Calculated properties

1. Cs2Y2CaMgSe6 (Amm2, no. 38): HSE06 computed electronic band gap 3.16 eV
2. thallium manganese zirconium telluride (Tl3Mn2ZrTe6) (C2/m, no. 12): HSE06 computed electronic band gap 0.00 eV
3. silver copper sulfide (AgCu5S4) (Pmmn, no. 59): HSE06 computed electronic band gap 0.00 eV
4. pyrochlore bismuth zirconate: r²SCAN computed electronic band gap 3.31 eV; vs observed: Bi2Zr2O7 (defect fluorite, Fm-3m): band gap 2.27 eV (powder, UV-Vis-NIR diffuse reflectance)
5. CuAlTeSe (Cc): HSE06 computed electronic band gap 2.22 eV
6. F (Fmmm), at 2 GPa: RS-DDH computed electronic band gap 10.03 eV
7. BaSiO3 (P63/mmc): HSE06 computed electronic band gap 6.74 eV
8. cesium yttrium zinc selenide (CsYZnSe3) (Cmcm, no. 63): optB88-vdW computed electronic band gap 2.25 eV; vs observed: optical gap 2.41 eV (orthorhombic, (010) face)
9. LiSbS2 (C2/c, no. 15): r²SCAN computed electronic band gap 0.58 eV
10. magnesium yttrium arsenide (Mg2YAs2), film, in (11-20) orientation,, about 11 Å thick (on the ordered crystal's own axes): HISS+SOC computed electronic band gap 0.00 eV
11. Ni-Au-In-Sn compound Ni8AuInSn2 (P3m1, no. 156), at 4 GPa: PBEsol computed electronic band gap 0.00 eV
12. Pb4SnSe2Te3 (R3m), -1.5% biaxial strain in the (0001) plane: HSE06 computed electronic band gap 0.43 eV
13. Mg-Pt compound Mg5Pt (P-62m, no. 189): r²SCAN computed electronic band gap 0.00 eV
14. sodium niobium nitride (NaNbN2) (R-3m, no. 166): GW (G0W0 from r2SCAN) computed electronic band gap 1.81 eV
15. K2FBr (R-3m, no. 166): evGW@r2SCAN computed electronic band gap 7.85 eV
16. SrMg3O4 (Cmmm), on the lattice of CaMg3O4: vdW-DF-cx computed electronic band gap 3.63 eV
17. C16H10HgN4O2 (P-1, no. 2): r2SCANh computed electronic band gap 2.69 eV
18. magnesium zinc oxide (Mg5ZnO6) (P2/m, no. 10): HSE06 computed electronic band gap 5.51 eV
19. magnesium zinc oxide (Mg3ZnO4) (Pm-3m, no. 221), at 10 GPa: HSE06 computed electronic band gap 4.50 eV
20. tantalum zinc bromide (Ta2ZnBr6) (C2/m, no. 12): vdW-DF2 computed electronic band gap 0.00 eV
21. MgC2 (P42/mnm): HSE06 computed electronic band gap 3.77 eV
22. barium titanium tin sulfide (Ba2TiSnS6) (Fm-3m, no. 225): r²SCAN computed electronic band gap 0.00 eV
23. rubidium copper trichloride (C2/c, no. 15): r²SCAN computed electronic band gap 1.04 eV
24. orthorhombic iron disilicide: HSE06 computed electronic band gap 1.60 eV; vs observed: band gap 0.85 eV (β, direct)
25. C3Te2 (Cmce), at 2 GPa: optPBE-vdW computed electronic band gap 0.00 eV
26. copper cadmium gallium sulfide (CuCdGaS3) (Cm, no. 8): HSE06 computed electronic band gap 1.41 eV
27. fergusonite LuNbO4 (C2/c): HSE06 computed electronic band gap 5.30 eV
28. rubidium potassium indium fluoride (RbK2In3F12) (R-3m, no. 166): HSE06 computed electronic band gap 6.72 eV
29. BiCr3(BO3)4 (R32, no. 155): r2SCAN+U computed electronic band gap 2.99 eV
30. C12H30N2O14 (P-1, no. 2): HSE06 computed electronic band gap 5.07 eV
31. In2Al4Se3S3 (Cm, no. 8): r2SCAN+rVV10 computed electronic band gap 1.87 eV
32. Ca3Ce2HfN6 (C2/m): HSE06 computed electronic band gap 2.24 eV